Computed values

compound; space group; functional; remark; result; experiment
Al₀.₄₁B₀.₃₂Si₀.₂Zn₀.₀₇O₁.₅₆₅ glass; -; r²SCAN+rVV10; a learned potential made the glass; "longitudinal speed of sound 6.33 km/s; transverse speed of sound 3.60 km/s"; -
half-Heusler titanium nickel stannide; F4̄3m; r²SCAN+D3; -; "longitudinal speed of sound 5.80 km/s; transverse speed of sound 3.28 km/s; Debye temperature 423 K"; Debye temperature 417 K (calorimetric, low-temperature specific heat)
β-plumbous fluoride; -; DFT (LDA); -; "longitudinal speed of sound 3.83 km/s; transverse speed of sound 1.75 km/s; Debye temperature 231 K"; longitudinal speed of sound 3.431 km/s (fluorite, 300 K, Hill average of single-crystal elastic constants, ultrasonic pulse), transverse speed of sound 1.72 km/s (fluorite, polycrystal), Debye temperature 218.8 K (fluorite, single crystal, 298 K, from elastic constants, from Hill average velocities, resonance)
rock salt rubidium iodide; Fm3̄m; revPBE+D3; -; "longitudinal speed of sound 2.16 km/s; transverse speed of sound 1.17 km/s; Debye temperature 95.0 K"; longitudinal speed of sound 2.245 km/s (298 K), transverse speed of sound 1.16 km/s (B1, polycrystal), Debye temperature 119 K
Th3P4-type La₃Se₄; -; vdW-DF3-opt2; -; "longitudinal speed of sound 4.13 km/s; transverse speed of sound 2.17 km/s; Debye temperature 243 K"; Debye temperature 195 K (calorimetric)